Crystal; Space group; System; experiment; Method; Remark; Result
PbCaK2O4; P2/m; -; -; SevenNet-l3i5 (machine-learned potential); -; minimum optical phonon frequency ω_min at the Γ point (imaginary modes negative) 82.23 1/cm
ordered AgGaTe1.5S0.5; C2; -; -; r²SCAN+rVV10; -; "phonon contribution to the Helmholtz free energy (T = 50 K) 23 meV/atom; phonon contribution to the Helmholtz free energy (T = 100 K) 16 meV/atom; phonon contribution to the Helmholtz free energy (T = 200 K) -11 meV/atom; phonon contribution to the Helmholtz free energy (T = 298 K) -50 meV/atom; phonon contribution to the Helmholtz free energy (T = 600 K) -211 meV/atom; phonon contribution to the Helmholtz free energy (T = 1000 K) -485 meV/atom"
ZrNpN2Te; P2_1/m; -; -; r2SCAN; -; "hole effective mass along the b axis 0.33 m0; effective mass of holes in a direction inclined at 4° to [101] 1.0 m0; effective mass of holes in a direction inclined at 11° to [10−1] 5.0 m0"
ordered Hf0.5Zr0.5IrCoIn; P-4m2; -2.4% (001) biaxial strain; -; PBEsol; -; net spin moment 0.18 μB/atom
elpasolite DyNaCs2Br6; -; -; -; r²SCAN+rVV10; 4f levels left out; "formation energy relative to the convex hull 0.0 meV/atom; density 4.40 g cm⁻³"
a-TiO2; -; Sn_Ti, site-to-site average; -; HSE06; "this method failed its lab check; a learned potential made the glass; the carrier often lies away from the defect"; "(+/0) level relative to the valence band maximum 1.08 eV; (+/0) level's depth below the conduction band minimum 3.16 eV; (0/-) level relative to the valence band maximum 3.58 eV; (0/-) level's depth below the conduction band minimum 0.66 eV; (-/2-) level relative to the valence band maximum 3.81 eV; (-/2-) level's depth below the conduction band minimum 0.43 eV"
Al2Au4MnMg; R-3m; -; -; r2SCAN; -; "Au–Al nearest-neighbor distance 2.74 angstrom; Mn–Au nearest-neighbor distance 2.76 angstrom; Mg–Au nearest-neighbor distance 2.78 angstrom"
chalcopyrite CdSnP2; I-42d; -; density 4.853 g/cm³ (chalcopyrite, X-ray), a = 5.9, c = 11.52 Å; r2SCAN; -; "density 4.766 g cm⁻³; average nearest-neighbor distance 2.536 angstrom; lattice parameter a 5.934 angstrom; cell length c 11.60 angstrom; mean bond length between the Sn site and its 4 nearest neighbours 2.522 angstrom"
MnHfSi; Pnma; -; -; PBEsol+DMFT at 600 K with a fixed double counting; -; magnetic-ion character at the poorer band edge in DMFT, set to 0 if gapless or if a wide band determines the gap 0.00 %
tetragonal CuGaSe2(101) with a tetragonal ZnSnP2(101) overlayer, lattice match 2; -; -; -; r²SCAN+rVV10; -; "work of separation per unit interface area 1.14 J/m^2; shortest cross-interface distance d_min 2.17 angstrom; interface dipole energy -0.11 eV"
Ta5Nb6Au; Immm; -; -; r2SCAN; -; "imaginary dielectric function ε_2 (interband only) at 3 eV 16; imaginary dielectric function ε_2 (interband only) at 5 eV 16"
WScN3; P2_1/m; Zr_Sc, Δμ from equilibrium with the host's decomposition products; -; r²SCAN with HSE06 band edges; further charges may be stable; defect formation energy at the valence band maximum (q = +1) -1.88 eV
LuBiB2O6; R-3; Sn_Bi; -; r²SCAN with HSE06 band edges; -; "(+/-) level relative to the valence band maximum 2.82 eV; (+/-) level's depth below the conduction band minimum 2.43 eV"
VHfN2; P-6; -; -; r2SCAN; -; average DOS within approximately ±0.4 eV of the Fermi level 0.638 states/eV per atom
cubic HfO2(110)/orthorhombic MgGeN2(010); -; -; -; r²SCAN+rVV10 with HSE06 band edges; -; "valence band lineup (HfO2 measured from MgGeN2) -1.28 eV; conduction band lineup (HfO2 measured from MgGeN2) -0.02 eV"
a-Hf22.9Zr6.2Nb3.6O67.3; -; -; -; r²SCAN+rVV10; a learned potential made the glass; "mean Z*_Hf 5.13 e; mean Z*_Nb 5.86 e; mean Z*_O -2.54 e; mean Z*_Zr 5.19 e"
ScHf3N4; Pm-3m; -; -; r2SCAN; -; "highest zone-centre vibrational wavenumber excluding the longitudinal-optical (LO) shift 510 1/cm; min. optical phonon freq. 150 1/cm; vibrational frequency of scandium moving in phase with its own copies 297.7 1/cm"
TaNiB2; Cmcm; -; TaNiB2 (phase not stated): density 10.1 g/cm³; r2SCAN; -; "density 11.51 g cm⁻³; decomposition energy (negative if stable) 36 meV/atom; cohesive energy (E_coh) 6.89 eV per atom; DOS(E_F) 0.27 per eV per atom"
AlGa5P4As2; Cm; -; -; PET-OMat-S (machine-learned potential); -; minimum optical phonon frequency ω_min at the Γ point (imaginary modes negative) 62.70 1/cm
La2CoC4; Ibam; -; -; r2SCAN; -; cell volume per atom 15.1 Å^3/atom
Al10Fe2Sr; Cmcm; -; -; r2SCAN; -; "electric field gradient V_zz at Sr -0.80 ×10²¹ V/m²; η_Q(Sr) 0.65; size of the Sr NMR quadrupolar coupling C_Q 5.88 MHz; highest nuclear quadrupole resonance frequency of strontium 0.946 MHz; electric field gradient V_zz at Fe -2.28 ×10²¹ V/m²; η_Q(Fe) 0.96"
EuCa3Br8; R-3m; temperature: 300 K; -; r²SCAN+rVV10; -; "frequency at which the normalised accumulated lattice thermal conductivity reaches 50% 55 1/cm; frequency at which the normalised accumulated lattice thermal conductivity reaches 90% 94 1/cm"
LiC2HO2; P-1; +1.5% uniaxial strain along [100]; -; r²SCAN+D3(BJ); -; "average high-frequency dielectric constant 2.641; isotropically averaged refractive index n(λ → ∞) 1.625"
MnPt3O8; R-3m; -; -; r²SCAN+rVV10; -; constant-volume specific heat capacity at 298 K 0.271 J/(g K)